Simulation summary

At the r2SCAN level, La2Ir3PdGa4 in P-4m2 shows a Bader partial charge averaged over La sites of 1.66 e, a Bader partial charge averaged over Ir sites of -1.39 e, a Bader partial charge averaged over Pd sites of -0.63 e and a Bader partial charge averaged over Ga sites of 0.38 e.
According to HSE06, RbAgMgCl4 in I4mm (remark: doubtful: it includes the strain energy of another functional's geometry) has a formation energy from the elements of -1.5 eV/atom.
According to r2SCAN+U+rVV10, Rb2MnBr4 in I4/mmm has an average on-site plus induced spin moment μs per Mn of 5 μB.
According to r2SCAN, La5AgAl4 in P4/mmm has a theoretical VBM–CBM gap of 0.0 eV.
At the r2SCAN level, Co2ZnAl3 in P4/mmm shows a cobalt 3d density of states at the Fermi energy per eV per cobalt atom of 0.27, a zinc 3d density of states at the Fermi energy per eV per zinc atom of 0.011 and an aluminum 3p density of states at the Fermi energy per eV per aluminum atom of 0.15.
At the r2SCAN+rVV10 level, Ge34S30Sb13Te23 glass (remark: a learned potential made the glass; this method failed its lab check; its conductivities tend to be low) shows a thermal conductivity at 300 K from Allen-Feldman theory of 0.179 W m⁻¹ K⁻¹ and a thermal diffusivity at 300 K of 0.129 mm²/s.
According to r2SCAN, HfZrTiNb in P4mm has a magnitude of CQ(Zr) of 22.0 MHz, a frequency of the uppermost Zr NQR line of 6.59 MHz, an EFG Vzz (Ti) of 2.87 ×10²¹ V/m², a (Vxx − Vyy)/Vzz at the Ti site of 0.00, a magnitude of CQ(Ti) of 17.1 MHz and a frequency of the uppermost Ti NQR line of 3.67 MHz.
According to r2SCAN, double perovskite Ba2YbNbO6 has an atomic volume of 15 Å³ per atom.
According to r2SCAN+rVV10 with HSE06 band edges, monolayer PtTeSe stacked on monolayer WTeSe (remark: this method failed a lab check: barrier for holes) has a valence band offset ΔEv (positive if lower in PtTeSe) of 0.177 eV.
According to r2SCAN+rVV10, CdGa2I6 in R3 has an E_hull of 0.0 meV/atom, an atomisation energy per atom of 2.37 eV/atom, a crystal density of 4.96 g/cm³ and an E_form (SOC) of -0.563 eV/atom.
At the r2SCAN level, Ag6Si2O7 in P21 shows an E_hull of 20 meV/atom, an atomisation energy per atom of 4.38 eV/atom and a crystal density of 6.53 g/cm³. When Ag6Si2O7 (monoclinic, P2/c) is measured, the density is 6.58 g/cm³ (single crystal).
According to r2SCAN, CaCo2AsP in I4mm has an interband ε2 at 3 eV of 8.8 and an interband ε2 at 5 eV of 7.5.
According to PET-OMAD-S (machine-learned potential), ordered GaP0.5Sb0.5 in Cm has a frequency of the lowest Γ-point optical mode (negative values denote imaginary frequencies) of 45.98 cm⁻¹.
According to revPBE0, Mg3Zn3S2Se4 in Cm (-1% uniaxial strain along [010]) has a theoretical VBM–CBM gap of 3.7 eV.
According to r2SCAN+U, Rb2Na4Co2O5 in P42/mnm has an average second-order on-site IFC of Rb atoms of 43 N/m, an average second-order on-site IFC of Na atoms of 57 N/m, an average second-order on-site IFC of Co atoms of 236 N/m and an average second-order on-site IFC of O atoms of 142 N/m.
At the HSE06 level, Cs4TlF5 in I4 (remark: doubtful: it includes the strain energy of another functional's geometry) shows a formation energy from the elements of -2.5 eV/atom.
At the HSE06 level, Si0.89Al0.11OxNy glass (N/(N+O) = 0.3) (remark: a learned potential made the glass) shows a theoretical bandgap energy with band tails included of 5.046 eV.
According to r2SCAN+rVV10 with HSE06 band edges, a F atom occupying a Te lattice site (F_Te) in AgIn2SbTe2 in Cmc21 (growth conditions giving the lowest defect formation energy) has a formation energy with the Fermi level at midgap of 1.11 eV.
At the PBEsol level, ordered In0.25Ga0.5Al0.25P0.75Sb0.25 in Cm shows an atomic volume of 23 Å³ per atom.
According to PBEsol+DMFT, Hf3FeCo2 in P4/mmm has a largest long-lived d-shell local moment in the paramagnetic state of 0.413 μB, a maximum short-time (τ = 0) d-shell moment of 1.678 μB and a quasi-particle mass in units of the bare band mass of 1.595.
According to r2SCAN, Al7VW12O48 in P1 has a formation energy from the elements of -2.6 eV/atom.
At the HSE06+D3 level, AlCl3 in C2/m shows an atomic volume of 22 Å³ per atom. When AlCl3 (C2/m) is measured, the volume is 22.09 Å³/atom (diffraction).
According to r2SCAN+U, LiAc2FeO6 in Fm-3m has an atomic volume of 12 Å³ per atom.
According to r2SCAN with HSE06 band edges, the Ga self-interstitial (Ga_i) in La3GaO6 in Cmc21 (growth conditions giving the lowest defect formation energy) (remark: further charges may be stable) has a defect formation energy at the valence band maximum (q = -3) of 17.93 eV.